DFT results

TlCeF5 (space group Immm, No. 71) | r2SCAN shifted to the HSE06 gap | real part of the refractive index for E ∥ a at 589 nm: 1.52 | index of refraction along b at a wavelength of 589 nm: 1.61 | RI at 589 nm (along c): 1.68
HfVAs (space group Pnma) | DFT-r2SCAN | formation enthalpy: -0.89 eV/atom
chalcopyrite ZnSiP2 (space group I-42d, No. 122) | DFT-PBEsol (remark: of the electrons alone, at long wavelengths) | n: 3.29 | birefringence Δn: 0.0212; vs experiment: refractive index = 3.31 (at 600 nm, in the basal plane, 300 K), size of the birefringence = 0.0065 (at 2066 nm, 77 K)
Rb2SnI6 (space group Fm-3m), electrons | HSE06+SOC | Seebeck coefficient at 300 K and a carrier concentration of 1e+18 cm⁻³: -320 μV/K | Seebeck coefficient at 300 K and a carrier concentration of 1e+19 cm⁻³: -142 μV/K | Seebeck coefficient at 300 K and a carrier concentration of 1e+20 cm⁻³: -40 μV/K
Bi3SeCl7 (space group P3m1, No. 156) | r2SCAN+SOC | SOC-induced valence-band spin splitting: 79 meV | energy separation of the spin-split conduction bands: 10 meV | spin-splitting coefficient α for conduction electrons: 0.27 eV Å
Sc4Bi2O(001) (space group I4/mmm, No. 139), Sc termination above Bi | DFT-r2SCAN | surface relaxation Δz of the outer Sc atoms (relative to the slab center, outward positive): -0.38 Å
Ti2Nb2CN3 (space group P4/mmm, No. 123) | DFT-PBEsol | density of electronic states g(E) within roughly 0.2 eV on either side of the Fermi level: 0.413 states/eV per atom | GH: 188.9 GPa | E_VRH: 471.2 GPa | second-order elastic constant C11: 549.7 GPa | second-order elastic constant C12: 263.0 GPa | second-order elastic constant C13: 115.9 GPa
Sr3MgSe2S2 (space group P4mm, No. 99), 2/2 SL | PET-MAD-S 1.6 (machine-learned potential) | V/N: 27.2 Å³/atom
Au3InAl (space group P21/m) | DFT-r2SCAN | unscreened Drude plasma frequency ħω_p: 6.75 eV | lowest of the three principal unscreened plasma energies: 6.35 eV | plasmonic quality factor −ε1/ε2 at 633 nm: 1.2 | solar absorptance at zero transmittance: 20 % | daylight transmittance of a 10 nm film: 21 % | width of the hyperbolic frequency range: 0.00 eV
zircon (ZrSiO4), (100) slab, O termination above ZrSiO2, from the bulk band edges | DFT-r2SCAN | valence band maximum below the vacuum level: 8.15 eV
Ag4Au7Al (space group P-3m1, No. 164) | DFT-r2SCAN | 4d-projected electron count per Ag site in the occupied bands: 9.9 | Ag 4d-band center vs. EF (occupied states): -4.68 eV | 5d-projected electron count per Au site in the occupied bands: 9.8 | Au 5d-band center vs. EF (occupied states): -4.49 eV | 3p-projected electron count per Al site in the occupied bands: 2.4 | Al 3p-band center vs. EF (occupied states): -4.79 eV
SrLaCuTe2Se (space group Cmcm, No. 63) | r2SCAN+rVV10 | mean on-site force constant Φii of Sr: 50 N/m | mean on-site force constant Φii of La: 116 N/m | mean on-site force constant Φii of Cu: 41 N/m | mean on-site force constant Φii of Te: 87 N/m | mean on-site force constant Φii of Se: 87 N/m
CsAu2 (space group Immm, No. 71) | DFT-r2SCAN | photon-energy span of the hyperbolic band: 0.87 eV | C*: 18 | lightness L*: 61 | a* (redness/greenness): -2 | CIELAB b*: 18 | plasma energy (minimum over polarisation directions): 0.93 eV
BiTeBr (space group P3m1, No. 156) | r2SCAN+rVV10 | E above hull: 0.0 meV per atom | cohesive energy of the solid: 2.73 eV/atom | theoretical density: 6.57 g/cc | E_form (SOC): -0.473 eV/atom; vs experiment: density = 6.65 g/cm³ (experimental density), formation enthalpy = -127.2 kJ/mol (298 K, from decomposition vapour pressure data)
Y4Al2O9 (space group P21/c), Y vacancy, site 4e at 0.41 0.63 0.06 | r2SCAN with HSE06 band edges | full width at half maximum of the emission band at 300 K for electron capture at charge -2: 0.67 eV
Cs2UO4 (space group I4/mmm, No. 139), (001) biaxial strain, ε = +2.25% | HSE06+BSE (remark: doubtful) | Eb (lowest direct exciton): 1.430 eV
CaHg2Se2S (space group Cmc21) | DD-r2SCANH with spin-orbit coupling | theoretical energy gap: 1.65 eV
LiIn5 (space group P4/mmm, No. 123) | PET-OMat-S (machine-learned potential) | bulk modulus K: 33 GPa
Ni4Al11 (space group P-1, No. 2) | DFT-r2SCAN | mean Bader basin volume V_Bader of Ni: 24.4 Å^3 | mean Bader basin volume V_Bader of Al: 9.9 Å^3
PbAgBi (space group P63mc, No. 186) | HISS | frequency of the lowest Γ-point optical mode (negative values denote imaginary frequencies): 30.15 cm-1
SrCrO4 (space group I41/a), Y on Sr's site, in the growth that favours it most | r2SCAN with HSE06 band edges (remark: further charges may be stable) | defect formation energy E^f for a mid-gap Fermi level: -0.46 eV
Fe2RuHg (space group P42/mcm) | DFT-r2SCAN | theoretical density: 11.65 g/cc | formation energy ΔEcp relative to the most competing phases: 292 meV per atom | cohesive energy of the solid: 3.73 eV/atom | D(EF): 0.76 per eV per atom
TlAg2CeBr6 (space group R3, No. 146) | r2SCAN+U | spontaneous magnetization: 0.036 T
BaMg2Pt (space group Cmcm, No. 63) | DFT-r2SCAN | elastic stiffness constant C11: 73.0 GPa | elastic stiffness constant C12: 24.2 GPa | elastic stiffness constant C13: 35.6 GPa | elastic stiffness constant C22: 51.0 GPa | elastic stiffness constant C23: 20.6 GPa | elastic stiffness constant C33: 66.3 GPa